DFT results

[r²SCAN+SOC] AgW₄ (I4/m, no. 87): cell volume per atom = 16.2 Å³/atom
[HISS] CSnY₂ (P6₃/mmc, no. 194): cell volume per atom = 22.3 Å³/atom
[DFT-r2SCAN] Hf₅P₆ (C2/m, no. 12): cell volume per atom = 19.2 Å³/atom
[r²SCAN+U+rVV10] TlCuSbBr6 (C2): cell volume per atom = 32.7 Å³/atom
[r²SCAN+SOC] Ag₃Mg₂Sc₂Zn (P4̄m2, no. 115): cell volume per atom = 18.5 Å³/atom
[DFT-r2SCAN] ordered GaP₀.₂As₀.₈ (Imm2, no. 44): cell volume per atom = 22.2 Å³/atom
[DFT-r2SCAN] CeNi₂Sn (Pmma, no. 51): cell volume per atom = 18.9 Å³/atom
[DFT-r2SCAN] Ba₂O₆RuSr (I4/m, no. 87): cell volume per atom = 15.5 Å³/atom
[r²SCAN+rVV10] Ba₈I₄N₃P (R3̄m, no. 166): cell volume per atom = 33.5 Å³/atom
[DFT-r2SCAN] delta′-NNb, +1.5% uniaxial strain along [1-100]: cell volume per atom = 10.7 Å³/atom; vs observed: unstrained NNb (P63/mmc): volume 10.55 Å³/atom (diffraction)
[MACE-MPA-0 (machine-learned potential)] HgNa₂S₃SiTe (Cm, no. 8): cell volume per atom = 26.9 Å³/atom
[DFT-r2SCAN] LaNi₁₂ (I4/mmm, no. 139): cell volume per atom = 12.2 Å³/atom
[r²SCAN+U] Cu₃O₁₆W₄Zn (P1, no. 1): cell volume per atom = 11.1 Å³/atom
[HSE06+D3(BJ)] naphthalene (C₁₀H₈), at 1.5 GPa (remark: doubtful: the cell isn't fully relaxed): cell volume per atom = 8.3 Å³/atom; vs observed: C10H8 (P21/c) at ambient pressure: volume 10.22 Å³/atom (173 K, diffraction)
[r²SCAN+rVV10] Br₆Fr₂HoNa (Fm3̄m, no. 225): cell volume per atom = 35.4 Å³/atom
[DFT-r2SCAN] Ag₂In₉Sr₃ (Immm, no. 71): cell volume per atom = 26.4 Å³/atom
[PBE0-1/3] wurtzite BP (P6₃mc, no. 186): cell volume per atom = 11.5 Å³/atom; vs observed: BP (F-43m): volume 11.77 Å³/atom (diffraction)
[DFT-r2SCAN] F₇Li₂Mg₂Rb (I4/mmm, no. 139): cell volume per atom = 11.2 Å³/atom
[PET-MAD-S 1.6 (machine-learned potential)] AtBa₂NaO₆ (Fm3̄m, no. 225), -2.4% uniaxial strain along [001]: cell volume per atom = 15.1 Å³/atom
[r²SCAN+U+rVV10] NaCu2RuCl8 (P-1): cell volume per atom = 22.1 Å³/atom
[SevenNet-0 (machine-learned potential)] MoPtRuTa (Ama2, no. 40): cell volume per atom = 15.9 Å³/atom
[MACE-MPA-0 (machine-learned potential)] Ba₄O₃ (P4̄3m, no. 215), +2.4% biaxial strain in the (111) plane: cell volume per atom = 33.8 Å³/atom
[DFT-r2SCAN] LaNPdSi (P4/nmm, no. 129): cell volume per atom = 16.7 Å³/atom
[DFT-r2SCAN] SSb₄Sc₅ (C2/m, no. 12): cell volume per atom = 23.8 Å³/atom
[vdW-DF3-opt2] Nb₃Ta₄V (P4/mmm, no. 123): cell volume per atom = 17.2 Å³/atom
[DFT-PBEsol] CdSeSnTe (P4/mmm, no. 123), at 3 GPa: cell volume per atom = 25.5 Å³/atom
[DFT-r2SCAN] BrF₆K₃Se (P4/mbm, no. 127): cell volume per atom = 19.4 Å³/atom
[N12] ordered Cd₀.₄Hg₀.₆S₀.₄Se₀.₆ (Cm, no. 8), -2.4% biaxial strain in the (100) plane: cell volume per atom = 26.9 Å³/atom
[MACE-MPA-0 (machine-learned potential)] AlN₃PSb₃ (P3m1, no. 156): cell volume per atom = 21.7 Å³/atom
[DFT-PBEsol] CoGe₂Ni (Pmc2₁, no. 26): cell volume per atom = 12.9 Å³/atom
[DFT-HSE06] BaNb₂O₆ (Pbam, no. 55): cell volume per atom = 13.8 Å³/atom; vs observed: BaNb2O6 (P21/c): volume 13.86 Å³/atom (diffraction)
[vdW-DF3-opt1] AgAl₂F₁₀Tl₃ (Pmm2, no. 25): cell volume per atom = 18.0 Å³/atom